First-principles data

At the r²SCAN+rVV10 level, rhombohedral TlSbTe₂ (space group R3̄m) shows an elastic tensor component C11 of 71.4 GPa, an elastic tensor component C12 of 16.4 GPa, an elastic tensor component C13 of 26.3 GPa, an elastic tensor component C33 of 44.7 GPa, an elastic tensor component C44 of 32.7 GPa and an elastic tensor component C14 of 18.1 GPa.
According to r2SCAN, MgCo6As2P2 (space group Amm2) has a normalized volume derivative of the magnetic moment, (V/M)(dM/dV) of 4.76 and a bulk modulus of 177 GPa.
According to r²SCAN with spin–orbit coupling, holes in Na3BiO4 (space group P2/c) (remark: The holes are so heavy that they may hop rather than move in bands, which the calculation assumes) has an absolute Seebeck coefficient S(T = 300 K) at doping level N = 1e+18 cm⁻³ of 766 μV/K, an absolute Seebeck coefficient S(T = 300 K) at doping level N = 1e+19 cm⁻³ of 567 μV/K, an absolute Seebeck coefficient S(T = 300 K) at doping level N = 1e+20 cm⁻³ of 370 μV/K and an absolute Seebeck coefficient S(T = 300 K) at doping level N = 1e+21 cm⁻³ of 180 μV/K.
According to r2SCAN, CaCu2F11 (space group I4/mcm) has an electron mass m* in the basal (ab) plane of 1.6 m0.
At the r2SCAN level, trigonal Rh₂Ga₃ (space group P3̄m1) shows a position of the reflectivity dip of 690 nm and a reflectivity at the dip wavelength of 46 %.
According to r2SCAN, monoclinic Pb₄CdS₂Te₃ (space group Cm) (at 4 GPa) has an electron effective mass of 0.17 m0.
Experimentally, MgTiO3 (R-3) has a bulk modulus of 161 GPa (single crystal, high-pressure single-crystal X-ray diffraction). At the r2SCAN level, orthorhombic perovskite MgTiO₃ shows a bulk modulus B0 of 201 GPa.
According to r2SCAN, ScMgPt (space group Pnma) has an imaginary part of the dielectric constant due to interband transitions at 0.5 eV of 78, an imaginary part of the dielectric constant due to interband transitions at 0.75 eV of 56, an imaginary part of the dielectric constant due to interband transitions at 1 eV of 40, an imaginary part of the dielectric constant due to interband transitions at 1.25 eV of 33, an imaginary part of the dielectric constant due to interband transitions at 1.5 eV of 25 and an imaginary part of the dielectric constant due to interband transitions at 2 eV of 17.
At the PBEsol level, SrAuO2 (space group C2/m) (-0.5% uniaxial strain along [010]) (remark: doubtful) shows a direction-averaged hole mass mh (harmonic mean) of 1.359 m0.
At the r2SCAN level, orthorhombic Ru₅CuAl₆ (space group Immm) shows an imaginary part of the dielectric constant due to interband transitions at 3 eV of 11 and an imaginary part of the dielectric constant due to interband transitions at 5 eV of 5.6.
At the r²SCAN with HSE06 band edges level, Mg(Ca) in rhombohedral CaCN₂ (space group R3̄m) (in the growth that favours it most) shows a charge-state 0 formation energy (EF at the VB maximum) of 0.24 eV and a charge-state -2 formation energy (EF at the VB maximum) of 10.74 eV.
At the r²SCAN+rVV10 level, Fe substituting for Rh in RhAs3 (space group Im-3) (1 in 8) shows a substitution energy E_sub of 1.54 eV.
According to r2SCAN, tetragonal Sc₃Rh₂In (space group P4/mmm) has a real part of the dielectric function at 633 nm of 0.26 and an imaginary part of the dielectric function at 633 nm of 14.
At the r²SCAN+rVV10 level, Fm-3m HfC(100) on I-42m Cu2HgSiTe4(001) (remark: this method failed a lab check: work of separation) shows an interfacial work of separation of 0.96 J/m².
At the r²SCAN shifted to the HSE06 gap level, monoclinic Sr₃Y₂PuN₆ (space group C2/m) shows a computed offset of the absorption onset above the band gap of 0.24 eV, a direct absorption onset at α = 10 μm⁻¹ of 1.89 eV, a direct-transition absorption coefficient α(589 nm) of 6.2 per μm and an ideal solar cell efficiency η (thickness L = 0.5 μm, direct absorption) of 24.7 %.
According to r2SCAN, tetragonal Ca₂Zn₃Al₄Sn (space group P4̄m2) has a L* of 82, an a* value of 2, a b* value of -5 and a C* value in CIELAB color space of 5.
At the r²SCAN+rVV10 level, C2/c BiVO4(010) on Fm-3m SrO(100) shows an interfacial work of separation of 0.94 J/m², a shortest nearest-neighbor distance across the interface of 2.37 angstrom and an interface dipole of 3.12 eV.
At the r²SCAN+rVV10 level, tetragonal Mg₄As₂O (space group I4/mmm) shows a bulk modulus B0 of 85 GPa.
According to r2SCAN, trigonal TaWMo₂C₄ (space group P3m1) has a basal-plane resistivity due to electron-phonon scattering at room temperature of 21.57 μΩ·cm, a phonon-limited resistivity along the c axis at room temperature of 63.14 μΩ·cm, an electron-phonon coupling parameter of 0.428 and a 300 K electron mean free path of 7.563 nm.
At the r²SCAN with HSE06 band edges level, interstitial Cu in Cu2GeSe3 (space group Cc) (in the growth that favours it most) shows a defect formation energy with EF halfway between the VBM and CBM of 1.04 eV.
At the r²SCAN+rVV10 with HSE06 band edges level, BaZnF₄ (010) (Cmc2₁)/MgAl₂O₄ (110) (Fd3̄m) shows a valence band offset Ev(BaZnF₄) − Ev(MgAl₂O₄) of -2.16 eV and a conduction band offset Ec(BaZnF₄) − Ec(MgAl₂O₄) of -2.27 eV.
At the r²SCAN+U+rVV10 level, trigonal Mn₂PdO₆ (space group P3̄1m) shows a hull distance of 78 meV atom⁻¹ and a mass density of 5.36 g/cm³.
According to r²SCAN+rVV10, monoclinic Ga₂GeSe₆ (space group C2/c) has a hull distance of 84 meV atom⁻¹, a cohesive energy per atom of 3.33 eV per atom and a mass density of 4.49 g/cm³.
According to r²SCAN+rVV10, rhombohedral K₃Au₃Sb₂ (space group R3̄m) has a Pugh's ductility index (B/G) of 2.14, a longitudinal sound velocity vL of 2.48 km/s, a S-wave velocity VS of 1.33 km/s, an average acoustic velocity of 1.48 km/s, a Debye temperature (ΘD) of 143 K and a minimum lattice thermal conductivity of 0.30 W/m-K.
At the r2SCAN level, triclinic RbTcO₃ (space group P1̄) shows a largest sphere-integrated spin magnetic moment of 0.35 Bohr magnetons.
According to r²SCAN with HSE06 band edges, V(Sb) in tetragonal SrMgSbF (space group P4/nmm) has a zero-phonon line for hole capture in charge state 0 of 1.46 eV, a Franck–Condon shift for hole capture at charge 0 of 0.37 eV, a mean phonon energy Eph for capture of a hole by the 0 charge state of 25 meV, a Huang–Rhys factor (lower bound) for hole capture in the 0 charge state of 14.8, a classical nonradiative hole-trapping barrier (defect charge 0 before capture) of 0.79 eV and a peak photon energy emitted if hole capture by the 0 charge state is radiative of 1.09 eV.
At the r²SCAN+rVV10 with HSE06 band edges level, Snᵢ in α-SnO (remark: further charges may be stable) shows a trap level Et − Ev (2+/1+) of 0.10 eV and a trap depth Ec − Et (2+/1+) of 0.17 eV.
At the r²SCAN+rVV10 level, tetragonal La₂AsS (space group P4/mmm) shows an absorption cross section per unit volume of a small sphere in water from 400 to 700 nm of 11 μm²/μm³ and an absorption cross section per unit volume of a small sphere in water from 700 to 1350 nm of 21 μm²/μm³.
At the r2SCAN level, B2 CoGa (space group Pm3̄m) shows a vib. free energy (50 K) of 36 meV atom⁻¹, a vib. free energy (100 K) of 34 meV atom⁻¹, a vib. free energy (200 K) of 19 meV atom⁻¹, a vib. free energy (298 K) of -6 meV atom⁻¹, a vib. free energy (600 K) of -124 meV atom⁻¹ and a vib. free energy (1000 K) of -341 meV atom⁻¹.
According to r2SCAN, orthorhombic Sc₆Ir₅Ge (space group Immm) has a ΔEf of -1.02 eV per atom.
According to r2SCAN, rhombohedral La₂AgAl₆Si₄ (space group R3̄m) has an imaginary part of the dielectric constant due to interband transitions at 3 eV of 19 and an imaginary part of the dielectric constant due to interband transitions at 5 eV of 8.0.
According to HSE06 with spin–orbit coupling, electron carriers in tetragonal NaMgSb (space group P4/nmm) has an absolute Seebeck coefficient S(T = 300 K) at doping level N = 1e+18 cm⁻³ of -497 μV/K, an absolute Seebeck coefficient S(T = 300 K) at doping level N = 1e+19 cm⁻³ of -301 μV/K, an absolute Seebeck coefficient S(T = 300 K) at doping level N = 1e+20 cm⁻³ of -127 μV/K and an absolute Seebeck coefficient S(T = 300 K) at doping level N = 1e+21 cm⁻³ of -35 μV/K.